Comparing methods with experiment: Debye temperature

### Te (P3121)
| source | value | notes |
|---|---|---|
| r²SCAN | 138.3 K | calculated |
| LDA | 202.7 K | calculated |
| PET-MAD-S 1.6+D3(BJ) (machine-learned potential) | 128.7 K | calculated |
| RPBE | 140.9 K | calculated |
| PBE | 210 K | calculated |
| PET-OMAD-S (machine-learned potential) | 206.1 K | calculated |
| PBEsol | 195.1 K | calculated |
| PET-MAD-S 1.6 (machine-learned potential) | 118.2 K | calculated |
| experiment | 153 K | low-temperature value |
| experiment | 152 K | calorimetric, limit T to 0 K |
| experiment | 153.15 K | - |

### enstatite (MgSiO3)
| source | value | notes |
|---|---|---|
| r²SCAN | 748 K | calculated |
| experiment | 732 K | single crystal, from elastic constants, mean sound speed from measured single-crystal elastic constants |
| experiment | 731 K | enstatite, 298 K, from elastic constants, from room-temperature elastic moduli |
| experiment | 719 K | enstatite |
| experiment | 734 K | enstatite, 298 K, from elastic constants |

### BaSn5 (P6/mmm)
| source | value | notes |
|---|---|---|
| HSE06+D3 | 204 K | calculated |
| PBE | 157 K | calculated |
| PBEsol | 174 K | calculated |
| BEEF-vdW | 146 K | calculated |
| optB86b-vdW | 168 K | calculated |
| LDA | 178 K | calculated |
| r²SCAN | 152 K | calculated |
| LAK | 98.3 K | calculated |
| experiment | 182 K | roughly, from the low-temperature heat capacity, on a single crystal |
| experiment | 182.5 K | hexagonal, AlB2-derived variant, single crystal, calorimetric, relaxation heat capacity |

### NbCo2 (Fd-3m)
| source | value | notes |
|---|---|---|
| PBEsol | 532.6 K | calculated |
| PET-OMat-S (machine-learned potential) | 493.9 K | calculated |
| r2SCAN+rVV10 | 538.8 K | calculated |
| experiment | 495 K | MgCu2 type, calorimetric, extrapolated to 0 K |

### γ-CuBr (F-43m)
| source | value | notes |
|---|---|---|
| PBE | 178.1 K | calculated |
| r2SCAN+D4 | 171.4 K | calculated |
| PET-OMat-S (machine-learned potential) | 183.2 K | calculated |
| PBEsol | 180.9 K | calculated |
| r²SCAN | 175.1 K | calculated |
| SevenNet-0 (machine-learned potential) | 149.2 K | calculated |
| PBE+D3 | 155.7 K | calculated |
| PBE+U | 177.7 K | calculated |
| experiment | 207 K | 300 K |

### BaPb3 (R-3m)
| source | value | notes |
|---|---|---|
| r²SCAN | 137 K | calculated |
| experiment | 133 K | single crystal, calorimetric, low-temperature Cp/T against T^2 fit |

### Fe2CuGe2 (Pmma)
| source | value | notes |
|---|---|---|
| r²SCAN | 419 K | calculated |
| experiment | 385 K | orthorhombic Pmma, ceramic, calorimetric, low-temperature specific heat |

### sphalerite ZnTe
| source | value | notes |
|---|---|---|
| revPBE | 213 K | calculated |
| SevenNet-0 (machine-learned potential) | 183.9 K | calculated |
| LDA | 233.3 K | calculated |
| PBEsol | 224.9 K | calculated |
| PBE | 218.2 K | calculated |
| PBE0 | 228 K | calculated |
| OFR2 | 224 K | calculated |
| HSE06 | 227 K | calculated |
| experiment | 219.3 K | calorimetric, extrapolated to 0 K |

### 2H-WSe2
| source | value | notes |
|---|---|---|
| r2SCAN+rVV10 | 245 K | calculated |
| experiment | 235 K | polycrystal, calorimetric, relaxation calorimetry |

### AuTe2I (Pmma)
| source | value | notes |
|---|---|---|
| r2SCAN+rVV10 | 148 K | calculated |
| experiment | 140 K | calorimetric, heat capacity from 0.7 to 100 K |

### Yb (Fm-3m)
| source | value | notes |
|---|---|---|
| r²SCAN | 119 K | calculated |
| experiment | 118 K | 0 K, calorimetric |
| experiment | 117 K | 0 K, from elastic constants |
| experiment | 120 K | calorimetric |